Calculated properties

vdW-DF3-opt2 run on CdO (No. 186), at p = 4 GPa finished: mean atomic volume = 16.0 Å^3/atom [experiment: CdO (Fm-3m) at ambient pressure: volume 12.95 Å³/atom (diffraction)]
optPBE-vdW run on rock-salt LaSe (Fm-3m) finished: mean atomic volume = 28.8 Å^3/atom [experiment: volume 27.82 Å³/atom (diffraction)]
PBEsol run on NiAs-type ScTe finished: mean atomic volume = 24.6 Å^3/atom
SCAN run on AlGaN2 (No. 156), ε_[0001] = +1.2%, uniaxial finished: mean atomic volume = 11.1 Å^3/atom
r²SCAN run on Hf6Ge2B (No. 189) finished: mean atomic volume = 18.2 Å^3/atom
r²SCAN run on Ca2HgO3 (R-3m) finished: mean atomic volume = 16.0 Å^3/atom
r²SCAN run on HoBiCd2O6 (R3) finished: mean atomic volume = 13.8 Å^3/atom
PBEsol run on Ti2Ag5 (No. 166) finished: mean atomic volume = 16.7 Å^3/atom
r²SCAN run on KNaGeO3 (No. 33) finished: mean atomic volume = 14.6 Å^3/atom
SG4 run on Ge2BiInTe5 (No. 8) finished: mean atomic volume = 29.5 Å^3/atom
BLYP run on WCuAl (No. 69) finished: mean atomic volume = 15.2 Å^3/atom
r2SCAN+SOC run on Sr2Zn (No. 139) finished: mean atomic volume = 37.3 Å^3/atom